crystal & space group & functional & phonon entropy at 50 K [J/(mol K)] & phonon entropy at 100 K [J/(mol K)] & phonon entropy at 200 K [J/(mol K)] & phonon entropy at 298 K [J/(mol K)] & phonon entropy at 600 K [J/(mol K)] & phonon entropy at 1000 K [J/(mol K)] & measured \\
\hline
CaMgP2O7 & P-1 & DFT (r2SCAN) & 9 & 38 & 109 & 173 & 319 & 446 & - \\
Ga2Gd4O9 & P21/c & DFT (r2SCAN) & 27 & 96 & 231 & 340 & 572 & 754 & - \\
NZP (NaZr2P3O12) & - & DFT (r2SCAN) & 25 & 90 & 218 & 324 & 567 & 776 & - \\
In2SrN2 & P63/mmc & DFT (r2SCAN) & 11.5 & 40.5 & 93.5 & 134.0 & 214.0 & 276.5 & - \\
TaGdNaKO5 & P4/nmm & DFT (r2SCAN) & 21.6 & 67.5 & 152.1 & 219.6 & 358.2 & 468.0 & - \\
LaTeO4F & C2/m & DFT (r2SCAN) & 23.8 & 65.1 & 135.8 & 187.6 & 294.7 & 379.4 & - \\
WMgGdNaO6 & P21 & DFT (r2SCAN) & 12 & 49 & 130 & 199 & 349 & 471 & - \\
GaSc3O6 & Cmc21 & DFT (r2SCAN) & 6 & 30 & 100 & 167 & 315 & 436 & - \\
Al2S3 & R-3c & DFT (r2SCAN) & 3.0 & 20.0 & 66.5 & 106.0 & 186.0 & 248.0 & Al2S3 (P61): standard entropy = 116.9 J/(mol K) (298.15 K, evaluated compilation) \\
sillenite Bi12SiO20 & - & DFT (r2SCAN) & 139 & 343 & 676 & 927 & 1442 & 1848 & - \\
Ag2SeS3 & Cc & DFT (r2SCAN) & 49.8 & 104.4 & 184.2 & 238.2 & 338.4 & 414.0 & - \\
AlBiO3 & Pmc21 & DFT (r2SCAN) & 9.5 & 28.0 & 65.5 & 99.0 & 173.0 & 233.5 & - \\